At the HSE06 level, SnO2(0001) surface (P3221) (10.4 Å film) shows a calculated band-gap energy of 3.39 eV. As measured, bulk SnO2 (P42/mnm) has a band gap of 3.6 eV (0 K). At the PBEsol level, ScGaAl2N4 (R3m) shows a calculated band-gap energy of 1.32 eV. According to HSE06, Dy2TeO6 (P321) (remark: 4f levels left out) has a calculated band-gap energy of 5.14 eV. According to r2SCAN, TiTc2Ga (Fm-3m) has a calculated band-gap energy of 0.00 eV. According to r2SCAN, LiCd2SbTe (P-4m2) has a calculated band-gap energy of 0.65 eV. At the PBE level, LaAg (Pm-3m) shows a calculated band-gap energy of 0.00 eV. In the lab, it shows a band gap of 0 eV (a metal, no gap). According to HSE06, orthorhombic PbO has a calculated band-gap energy of 3.06 eV. In experiments on PbO (Pbcm), the band gap is 2.8 eV (massicot). At the PBEsol+D3(BJ) level, rhombohedral AlF3 shows a calculated band-gap energy of 7.88 eV. As measured, it has a band gap of 11.0 eV (approximate value). According to LAK, rock-salt ScN (Fm-3m) (+3.6% biaxial strain in the (001) plane) has a calculated band-gap energy of 0.49 eV. As measured, unstrained ScN (rock salt, Fm-3m) has a band gap of 1.2 eV (ARPES). According to r2SCAN+U, KTlMnCl6 (R3) has a calculated band-gap energy of 1.05 eV. At the PBE level, CsO (Immm) (at 2 GPa) shows a calculated band-gap energy of 1.82 eV. According to AM05, MgZn2O3 (I4/mmm) has a calculated band-gap energy of 1.69 eV. Experiment gives MgZn2O3 (alloy, P63mc) a band gap of 3.99 eV (film, optical transmission).